1. CuIrF6 (space group C2/c): r²SCAN CBM effective mass 4.70 mₑ
2. TaFe4Cu (space group F-43m, no. 216): r²SCAN partial DOS of Ta 5d states at E_F per eV and Ta atom 0.93, partial DOS of Fe 3d states at E_F per eV and Fe atom 1.25, partial DOS of Cu 3d states at E_F per eV and Cu atom 0.36
3. Ag5Au4In (space group C2/m, no. 12): r²SCAN Drude plasma frequency 7.32 eV, RMS Fermi velocity 11.7 ×10⁵ m/s, product of resistivity and mean free path 11.2 ×10⁻¹⁶ Ω m², lowest free-carrier plasma energy 6.68 eV, maximum plasma frequency 7.73 eV, resistivity scaling figure of merit ρλ for the best axis 10.3 ×10⁻¹⁶ Ω m²
4. Rb4NaMn3Br12 (space group Im-3m, no. 229): r²SCAN+U+rVV10 Bader partial charge averaged over Rb sites 0.88 e, Bader partial charge averaged over Na sites 0.86 e, Bader partial charge averaged over Mn sites 1.40 e, Bader partial charge averaged over Br sites -0.71 e
5. Ag2In2Te3Se (space group C2, no. 5), negative charge carriers (e⁻): r²SCAN + spin-orbit coupling (remark: The undoped crystal's own electrons and holes change the coefficient by 10 μV/K or more up to 10¹⁸ per cm³ at 900 K, and the second set's often at heavier doping and lower temperature too. Those values hang on the gap, and on giving electrons and holes the same relaxation time. r2SCAN usually makes a gap too narrow. HSE06 gives these bands a gap of 0.79 eV) peak τ-scaled power factor σS²/τ at room temperature 0.90 ×10¹⁰ W/(m K² s), peak τ-scaled power factor σS²/τ at 600 K 2.5 ×10¹⁰ W/(m K² s), peak τ-scaled power factor σS²/τ at 900 K 5.3 ×10¹⁰ W/(m K² s)
6. Y4Ag3In2 (space group C2/m, no. 12): r²SCAN mean Bader atomic volume of yttrium 17.9 Å³, mean Bader atomic volume of silver 27.7 Å³, mean Bader atomic volume of indium 32.4 Å³
7. Sc3Cu4Ge2Si2 (space group Immm, no. 71): r²SCAN imaginary part of the dielectric constant due to interband transitions at 0.5 eV 39, imaginary part of the dielectric constant due to interband transitions at 0.75 eV 21, imaginary part of the dielectric constant due to interband transitions at 1 eV 18, imaginary part of the dielectric constant due to interband transitions at 1.25 eV 16, imaginary part of the dielectric constant due to interband transitions at 1.5 eV 17, imaginary part of the dielectric constant due to interband transitions at 2 eV 21
8. Sr3SSe2 (space group Immm, no. 71), (010)-oriented surface, thickness t = 9.2 Å: WC valence band maximum below the vacuum level 4.14 eV
9. V2SiO4 (space group Imma, no. 74), (130)-oriented surface: r²SCAN+U (remark: may be polar) surface formation energy 1.67 J/m²
10. La3RhO6 (space group P21/c, no. 14): HSE06 calculated direct band gap 3.51 eV, calculated E_g (with SOC) 3.41 eV, mass per unit volume 7.27 g/cm^3, energy relative to competing phases 93 meV/atom
11. Ni5Cu2Zn (space group I4/mmm, no. 139): r²SCAN + spin-orbit coupling orbital magnetic moment of copper with spins along c 0.003 μB, orbital moment per Cu atom (M ∥ a) 0.001 μB
12. Gd0.5La1.5Sn2O7 (space group Fd-3m), random alloy: r²SCAN ΔH_mix 0.9 meV/atom, regular-solution coefficient of the mixing energy 0.025 eV per shared site, net spin magnetic moment per atom 0.00 Bohr magnetons per atom, mass per unit volume 6.97 g/cm^3, excess volume relative to Vegard's law 0.0 %
13. Ba4Pd4Te3Se (space group Imm2, no. 44), under biaxial strain of +1% in the (010) plane: HSE06 calculated smallest direct gap 0.581 eV, strain energy per atom 2.406 meV/atom, mean in-plane stress σ_∥ (positive = tensile) 1.333 GPa
14. Li2Mg2TlGaO6 (space group C2, no. 5), under biaxial strain of +1.5% in the (001) plane: GGA-PBEsol ε(0) 22.8
15. Ag2CdSiS4 (space group Pc, no. 7): HSE06 calculated direct band gap 2.63 eV [observed: Ag2CdSiS4 (Pmn21): band gap = 2.56 eV (powder, diffuse reflectance)]
16. Zr2TiS3Se3 (space group R3, no. 146): PET-MAD-S 1.6+D3(BJ) (machine-learned potential) elastic stiffness coefficient c44 9.54 GPa, VRH Poisson's ratio 0.235